Benchmark for U4Re7Si6 (Im-3m)

Volume. Calculations give 16.49 Å³/atom with DFT (PBE) and 16.36 Å³/atom with r2SCAN meta-GGA. Measurements give 16.36 Å³/atom (diffraction).

Lattice constant a. Calculations give 8.215 Å with r2SCAN meta-GGA. Experiment gives 8.224 Å (diffraction).